1. KNaCa2F2Br4 in Amm2, #38: HSE06+BSE ground-state direct-exciton binding energy 0.873 eV, spectral position of the lowest-energy bright exciton 4.903 eV, refractive index at 589 nm including excitonic effects 1.808
2. cristobalite-type AlPO4 in I-4: HSE06+BSE ground-state direct-exciton binding energy 1.465 eV, refractive index at 589 nm including excitonic effects 1.504 [experimental value: AlPO4 (berlinite, hexagonal, P3121): refractive index = 1.529 (at 589 nm)]
3. CH6BF4N3 in R3m, at 6 GPa: HSE06+BSE ground-state direct-exciton binding energy 1.711 eV, spectral position of the lowest-energy bright exciton 5.693 eV, refractive index at 589 nm including excitonic effects 1.622
4. NbCl5 in P63/mmc: HSE06+BSE ground-state direct-exciton binding energy 2.601 eV, spectral position of the lowest-energy bright exciton 1.781 eV
5. CS2 in P42/mnm, at 4 GPa: HSE06+BSE ground-state direct-exciton binding energy 1.088 eV, spectral position of the lowest-energy bright exciton 2.246 eV
6. ScCl2Br in C2/m, #12: HSE06+BSE ground-state direct-exciton binding energy 1.610 eV, spectral position of the lowest-energy bright exciton 3.430 eV, refractive index at 589 nm including excitonic effects 2.063
7. AgCN in R3m: G0W0+BSE ground-state direct-exciton binding energy 1.003 eV, spectral position of the lowest-energy bright exciton 5.012 eV, refractive index at 589 nm including excitonic effects 1.883 [experimental value: refractive index = 1.685 (trigonal, at 589 nm, in the basal plane)]
8. Rn in Fm-3m, #225, relaxed from R-3m: HSE06+BSE ground-state direct-exciton binding energy 1.127 eV, spectral position of the lowest-energy bright exciton 4.940 eV, refractive index at 589 nm including excitonic effects 1.719
9. TlHF2 in R-3m, +1% uniaxial strain along [0001], other dimensions held: HSE06+BSE ground-state direct-exciton binding energy 1.048 eV, spectral position of the lowest-energy bright exciton 4.532 eV, refractive index at 589 nm including excitonic effects 1.812
10. Ca2AuO2Br in R-3m, #166: HSE06+BSE ground-state direct-exciton binding energy 0.830 eV, spectral position of the lowest-energy bright exciton 3.364 eV, refractive index at 589 nm including excitonic effects 2.181
11. LiHgBiF6 in P3, #143, uniaxial strain ε = +1% along [0001]: HSE06+BSE ground-state direct-exciton binding energy 1.222 eV, spectral position of the lowest-energy bright exciton 4.451 eV, refractive index at 589 nm including excitonic effects 1.928
12. Rb4HCl2Br in P2/m, #10, uniaxial strain ε = +0.5% along [100]: G0W0+BSE ground-state direct-exciton binding energy 1.418 eV, spectral position of the lowest-energy bright exciton 5.130 eV, refractive index at 589 nm including excitonic effects 1.624
13. ScCa2BiO6 in R3, +2.25% shear strain between [0001] and [11-20]: G0W0+BSE ground-state direct-exciton binding energy 0.913 eV, spectral position of the lowest-energy bright exciton 3.876 eV, refractive index at 589 nm including excitonic effects 2.089
14. magnesium metaniobate (MgNb2O6) in C2/m, #12: HSE06+BSE ground-state direct-exciton binding energy 1.109 eV, spectral position of the lowest-energy bright exciton 4.428 eV, refractive index at 589 nm including excitonic effects 2.171
15. wolframite-type magnesium wolframate, uniaxial strain ε = -0.5% along [010]: HSE06+BSE ground-state direct-exciton binding energy 1.135 eV, spectral position of the lowest-energy bright exciton 4.026 eV, refractive index at 589 nm including excitonic effects 2.195 [experimental value: unstrained MgWO4 (P2/c): refractive index = 2.0478 (at 633 nm, middle principal value, prism coupler)]
16. C6H2B2Cl2O4 in P-1, #2, at p = 6 GPa: HSE06+BSE ground-state direct-exciton binding energy 1.018 eV, spectral position of the lowest-energy bright exciton 3.314 eV, refractive index at 589 nm including excitonic effects 2.056
17. TiGeO4 in C2/m, #12: G0W0+BSE ground-state direct-exciton binding energy 0.780 eV, spectral position of the lowest-energy bright exciton 4.887 eV, E_onset (α = 10 μm⁻¹) 4.726 eV, reflectance (589 nm) 14.19 %, refractive index at 589 nm 2.209
18. xenon (Xe) in Fm-3m, #225, relaxed from R-3m: HSE06+BSE ground-state direct-exciton binding energy 1.591 eV, spectral position of the lowest-energy bright exciton 5.791 eV, refractive index at 589 nm including excitonic effects 1.600 [experimental value: Xe (solid, Fm-3m): exciton binding energy = 1 eV (Frenkel exciton, gap minus lowest exciton energy), refractive index = 1.443 (at 546.1 nm, solid at the triple point)]
19. calcium disulfate (CaS2O7) in P-1, #2: HSE06+BSE ground-state direct-exciton binding energy 2.736 eV, spectral position of the lowest-energy bright exciton 6.035 eV, refractive index at 589 nm including excitonic effects 1.553
20. Sb7O5F11 in C2, #5, at p = 7.5 GPa: G0W0+BSE ground-state direct-exciton binding energy 0.542 eV, spectral position of the lowest-energy bright exciton 5.292 eV, refractive index at 589 nm including excitonic effects 2.143
21. dilithium oxide (Li2O) in P42/mnm, #136, uniaxial strain ε = -1.5% along [100]: HSE06+BSE ground-state direct-exciton binding energy 0.713 eV, spectral position of the lowest-energy bright exciton 4.516 eV, refractive index at 589 nm including excitonic effects 1.887 [experimental value: unstrained Li2O (cubic, Fm-3m): refractive index = 1.644 (at 589 nm, 298 K)]
22. theta-aluminum(III) oxide in C2/m, #12, under biaxial strain of -1% in the (001) plane: HSE06+BSE ground-state direct-exciton binding energy 0.539 eV, spectral position of the lowest-energy bright exciton 6.483 eV, refractive index at 589 nm including excitonic effects 1.765 [experimental value: unstrained Al2O3 (R-3c): exciton binding = 0.13 eV (from a model of the critical points, by vacuum ultraviolet spectroscopy); unstrained Al2O3 (phase not stated): refractive index = 1.76 (at 760 nm)]
23. CdHfF6 in R-3, at 6 GPa: G0W0+BSE ground-state direct-exciton binding energy 2.046 eV, spectral position of the lowest-energy bright exciton 7.926 eV, refractive index at 589 nm including excitonic effects 1.537
24. calcium metavanadate (CaV2O6) in C2/m, #12: HSE06+BSE ground-state direct-exciton binding energy 1.924 eV, spectral position of the lowest-energy bright exciton 2.592 eV
25. (100)-oriented LaBS3 surface in P21/m, #11, 5.0 Å thick layer: HSE06+BSE (remark: doubtful) ground-state direct-exciton binding energy 1.203 eV
26. C6H8O4 in P1, #1, under biaxial strain of +1.2% in the (010) plane: HSE06+BSE ground-state direct-exciton binding energy 2.456 eV
27. Li2AgF3 in P-3m1, #164: HSE06+BSE ground-state direct-exciton binding energy 1.792 eV, spectral position of the lowest-energy bright exciton 3.360 eV
28. K3SbO4 in P-43n: HSE06+BSE ground-state direct-exciton binding energy 1.645 eV, spectral position of the lowest-energy bright exciton 3.551 eV, refractive index at 589 nm including excitonic effects 1.755
29. SeF6 in Im-3m, at 6 GPa: G0W0+BSE ground-state direct-exciton binding energy 3.666 eV, spectral position of the lowest-energy bright exciton 7.008 eV, refractive index at 589 nm including excitonic effects 1.439
30. magnesium fluorotitanate (MgTiF6) in Fm-3m, #225: HSE06+BSE ground-state direct-exciton binding energy 3.594 eV, spectral position of the lowest-energy bright exciton 4.586 eV, refractive index at 589 nm including excitonic effects 1.565
31. C7H3F2N in P21/m, #11: HSE06+BSE ground-state direct-exciton binding energy 1.786 eV, spectral position of the lowest-energy bright exciton 2.711 eV, refractive index at 589 nm including excitonic effects 1.813
32. 12H-cadmium diiodide in P-3m1, #164, 2D slab, layer number N = 1: HSE06+BSE ground-state direct-exciton binding energy 1.141 eV, spectral position of the lowest-energy bright exciton 2.958 eV